Laboratory data

[measured] K2Cr2O7 (P-1, Z = 4, 296 K, diffraction): conventional cell volume = 725 Å³